{"formula": "Fe3H", "sg": "P4/nmm, tetragonal", "xc": "r2SCAN", "volume per atom [Å³ per atom]": 9.3}
{"formula": "Au2LaSc", "sg": "P4/mmm, tetragonal", "xc": "r2SCAN", "volume per atom [Å³ per atom]": 22.5}
{"formula": "AgBRh2", "sg": "R3m, rhombohedral", "xc": "r2SCAN", "volume per atom [Å³ per atom]": 13.1}
{"formula": "CoIr3", "sg": "Imm2, orthorhombic", "xc": "r2SCAN", "volume per atom [Å³ per atom]": 13.6}
{"formula": "CaCu2O3", "sg": "Pmmn, orthorhombic", "xc": "r2SCAN+U", "volume per atom [Å³ per atom]": 12.1}
{"formula": "GaxIn1−xSb (x = 0.756)", "sg": "F-43m, cubic", "case": "chemically disordered alloy", "xc": "r2SCAN+rVV10", "volume per atom [Å³ per atom]": 29.9}
{"formula": "Mg2Sc3Zr", "sg": "P4/mmm, tetragonal", "xc": "r2SCAN", "volume per atom [Å³ per atom]": 23.7}
{"formula": "LaMgOP", "sg": "R-3m, rhombohedral", "xc": "PBEsol", "volume per atom [Å³ per atom]": 19.3}
{"formula": "Cu6TiY2", "sg": "P6/mmm, hexagonal", "xc": "PET-OMat-S (machine-learned potential)", "volume per atom [Å³ per atom]": 16.6}
{"formula": "half-Heusler AsIrTi", "case": "at 2 GPa", "xc": "LDA", "volume per atom [Å³ per atom]": 16.5}
{"formula": "BrIZn", "sg": "Ima2, orthorhombic", "xc": "r2SCAN+rVV10", "volume per atom [Å³ per atom]": 34.2}
{"formula": "MgRh4SnZn2", "sg": "R-3m, rhombohedral", "xc": "r2SCAN", "volume per atom [Å³ per atom]": 14.4}
{"formula": "kyanite (Al2O5Si)", "sg": "P-1, triclinic", "case": "-1.6% uniaxial strain along [100]", "xc": "PBEsol", "volume per atom [Å³ per atom]": 9.2, "lab value": "unstrained Al2O5Si (P-1): volume = 9.13 Å³/atom (diffraction)"}
{"formula": "Hf5Se4Te4", "sg": "C2/m, monoclinic", "xc": "r2SCAN", "volume per atom [Å³ per atom]": 25.7}
{"formula": "AgCd2AlS4", "sg": "I-42m", "xc": "PET-MAD-S 1.6+D3(BJ) (machine-learned potential)", "volume per atom [Å³ per atom]": 22.8}
{"formula": "EuLiMo2O8", "sg": "P2/c, monoclinic", "xc": "r2SCAN", "volume per atom [Å³ per atom]": 12.5}
{"formula": "LaIr2P2", "sg": "I4/mmm", "case": "at 6 GPa", "xc": "PBEsol", "volume per atom [Å³ per atom]": 16.6}
{"formula": "Lu2O12W3", "sg": "Pbcn, orthorhombic", "xc": "r2SCANh", "volume per atom [Å³ per atom]": 20.2}
{"formula": "SSeTl", "sg": "P21/c, monoclinic", "xc": "LDA", "volume per atom [Å³ per atom]": 27.6}
{"formula": "Ga2Hf2Y", "sg": "P4/mbm, tetragonal", "xc": "r2SCAN", "volume per atom [Å³ per atom]": 20.6}
{"formula": "AgGdSe2", "sg": "I41md, tetragonal", "xc": "r2SCAN+rVV10", "volume per atom [Å³ per atom]": 24.6}
{"formula": "Cu2MgSiSe3S", "sg": "Cm", "xc": "r2SCAN", "volume per atom [Å³ per atom]": 21.0}
{"formula": "SSbScTe2", "sg": "Cm, monoclinic", "xc": "PET-MAD-S 1.6 (machine-learned potential)", "volume per atom [Å³ per atom]": 30.2}
{"formula": "BiO9Sb3", "sg": "P21/m, monoclinic", "xc": "r2SCAN+rVV10", "volume per atom [Å³ per atom]": 12.6}
{"formula": "CrFInO4", "sg": "C2/m, monoclinic", "xc": "r2SCAN", "volume per atom [Å³ per atom]": 15.6}
{"formula": "La2NiO6Zn", "sg": "R-3, rhombohedral", "xc": "PBEsol", "volume per atom [Å³ per atom]": 11.4}
{"formula": "GePbSi2Sn4", "sg": "Cm, monoclinic", "case": "+1.5% biaxial strain in the (001) plane", "xc": "HSEsol", "volume per atom [Å³ per atom]": 29.5}
{"formula": "La3MnN", "sg": "P4/mmm, tetragonal", "xc": "MACE-MPA-0 (machine-learned potential)", "volume per atom [Å³ per atom]": 24.4}
{"formula": "LaxMg1−xCoGe (x = 0.25)", "sg": "P4/nmm, tetragonal", "case": "chemically disordered alloy", "xc": "r2SCAN", "volume per atom [Å³ per atom]": 16.9}
{"formula": "NbTe", "sg": "P63/mmc, hexagonal", "xc": "HISS", "volume per atom [Å³ per atom]": 20.9}
{"formula": "GeSi3Sn4", "sg": "P3m1, trigonal", "case": "at 3 GPa", "xc": "GFN1-xTB (tight binding)", "volume per atom [Å³ per atom]": 25.6}
{"formula": "HSeY", "sg": "P-6m2, hexagonal", "xc": "r2SCAN+rVV10", "volume per atom [Å³ per atom]": 16.5}